First-principles data

Crystal  Symmetry  System  Method  Remark  Result  measured
BaTe(100)/HfSe3(001)  -  -  r2SCAN+rVV10 with HSE06 band edges  -  valence band lineup (BaTe measured from HfSe3) 0.95 eV; conduction band lineup (BaTe measured from HfSe3) 2.16 eV  -
Y2SnGe2  Cmmm  -  r²SCAN  -  density of states at the Fermi level with spin-orbit coupling 0.45 per eV per atom  -
In5Ga3Te2Se6  Cm  two-dimensional crystal, 2 layers  rVV10  -  surface ionization potential (IP) 5.52 eV  -
BaGaSi  P-6m2  -  r²SCAN  -  reflectivity for light of wavelength 450 nm 35 %; reflectivity for light of wavelength 550 nm 42 %; reflectivity for light of wavelength 633 nm 38 %; reflectivity for light of wavelength 650 nm 36 %  -
Zr2Ni2Sn  Cmmm  -  r²SCAN  -  average interband contribution to Im(ε) in the 800–2500 nm range 29  -
SrLaAsO  Pmc2_1  -  r2SCAN+SOC  -  energy separation of the spin-split valence bands 0.00 meV; α (VB spin splitting) 0.20 eV Å; magnitude of the conduction-band spin splitting 0.00 meV; spin-splitting coefficient α_CB 0.18 eV Å  -
HfMn4Ni15  P4/mmm  -  r²SCAN  -  Hf 5d contribution to N(E_F) in states per eV per Hf atom 0.21; Mn 3d contribution to N(E_F) in states per eV per Mn atom 0.16; Ni 3d contribution to N(E_F) in states per eV per Ni atom 0.40  -
ErAgTe2  P-42_1m  -  r2SCAN and r2SCAN+rVV10  -  static dielectric constant 17.6  -
YZrB4  P6/mmm  -  r²SCAN  -  yttrium electric field gradient (V_zz) -0.64 ×10²¹ V/m²; η_Q(Y) 0.00; zirconium electric field gradient (V_zz) 3.84 ×10²¹ V/m²; η_Q(Zr) 0.00; absolute value of the nuclear quadrupole coupling constant of zirconium 16.3 MHz; highest zero-field quadrupole resonance frequency of the Zr nuclei 4.90 MHz  -
Fr2KCu2Cl6  C2/m  -  HSE  -  computed E_gap 0.20 eV  -
Ta2WMo2  I4mm  -  WC  doubtful: it includes the strain energy of another functional's geometry  formation energy from the elements -0.17 eV/atom  -
HgV2O6  Amm2  -  r²SCAN  -  volume 17.7 A^3/atom  HgV2O6 (Pbca): volume 11.69 Å³/atom (293 K, diffraction)
VO2(M1)  P2_1/c  -  r2SCAN+U  -  formation energy from the elements -2.46 eV/atom  formation enthalpy -341.1 kcal/mol for V2O4, or -2.465 eV/atom (α, 298 K)
Cu2HgSnSTe3  Cm  -  r²SCAN  -  volume 27.9 A^3/atom  -
Ba2PtSe  R-3m  -  PET-OMat-S+D3(BJ) (machine-learned potential)  -  G_H 19.48 GPa; E_VRH 50.23 GPa; c11 63.95 GPa; c12 22.46 GPa; c13 31.70 GPa; c33 57.92 GPa  -
Li7Nb8O24  P1  -  HSE  -  computed E_gap 2.34 eV  -
Mg6CdZnO8  P4/mmm  substitutional lithium on the cadmium site (LiCd)  HSE  -  transition level ε(0/-) measured from the VBM 0.04 eV; transition level ε(0/-) measured down from the CBM 2.92 eV  -
Pd3FeZn2  P4/mmm  -  HSEsol  -  computed E_gap 0.00 eV  -
Hf3BSe3  P2_1/m  (010) slab, 5.3 Å film  r²SCAN  -  surface energy per unit area 1.69 J m⁻²  -
MnFe8Pd3  Pmmm  -  SevenNet-0 (machine-learned potential)  -  lowest ω_opt(Γ) (< 0 if imaginary) -129.2 cm-1  -
SrCaBi4  Pm  -  r2SCAN+rVV10  -  C44 24.2 GPa; C55 12.8 GPa; C66 31.8 GPa; C15 -1.4 GPa; C25 -1.4 GPa; C35 -1.4 GPa  -
Tl6PbCl8  R-3  -  HSE  -  computed E_gap 4.06 eV  -
LaSF(001) covered by Ni3P(110)  -  -  r2SCAN+rVV10 with HSE06 band edges  this method failed a lab check: a barrier's change between two metals on one substrate  n-type Schottky barrier 0.03 eV; p-type Schottky barrier 2.32 eV  -
CaY2Si2S8  Cc  -  r²SCAN  -  Bader partial charge averaged over Ca sites 1.58 e; Bader partial charge averaged over Y sites 2.08 e; Bader partial charge averaged over Si sites 2.73 e; Bader partial charge averaged over S sites -1.40 e  -
Hf3Ti2Al3  P6_3/mcm  -  r²SCAN  -  number of electrons in occupied 5d states per Hf atom 3.0; barycentre of the filled part of the Hf 5d band referenced to the Fermi energy -1.39 eV; number of electrons in occupied 3d states per Ti atom 2.8; barycentre of the filled part of the Ti 3d band referenced to the Fermi energy -1.10 eV; number of electrons in occupied 3p states per Al atom 2.5; barycentre of the filled part of the Al 3p band referenced to the Fermi energy -1.99 eV  -
MoP2  Cmc21  -  r²SCAN  -  elastic shear modulus 135 GPa; elastic modulus (E) 325 GPa  -
amorphous O-Hf (33.3 at.% Hf, balance O)  -  substitutional nitrogen on the oxygen site (NO)  HSE  this method missed its lab check; a learned potential made the glass  σ[ε_vert(0→+1) − E_VBM] over sites 0.18 eV; σ[ε_vert(0→-1) − E_VBM] over sites 0.34 eV; σ[ε_vert(-1→0) − E_VBM] over sites 0.38 eV  -
Mo2Sn2Se5S3  Pm  -  HSE  -  N(E) within ~0.4 eV of E_F 0.218 states/eV per atom  -
Ba4Sn3O10  I4/mmm  -  r2SCAN shifted to the HSE06 gap  -  RI (long-wavelength limit) 1.98; electronic contribution to the dielectric constant 3.91; n(589 nm) 2.02; optical anisotropy Δn in the long-wavelength limit 0.017; optical anisotropy Δn (589 nm) 0.019; reciprocal dispersive power 28  -
ThFe2Si2  I4/mmm  -  r²SCAN  -  C11 225 GPa; C12 87.5 GPa; C13 87.6 GPa; C33 169 GPa; C44 91.7 GPa; C66 96.3 GPa  -
EuRu2Ge2  I4/mmm  -  r²SCAN  -  first-neighbor distance r(Ru–Ge) 2.43 angstrom; first-neighbor distance r(Eu–Ru) 3.31 angstrom  -
wurtzstannite Cu2HgGeS4  -  -  r²SCAN  -  C44 24.5 GPa; C55 25.7 GPa; C66 26.4 GPa  -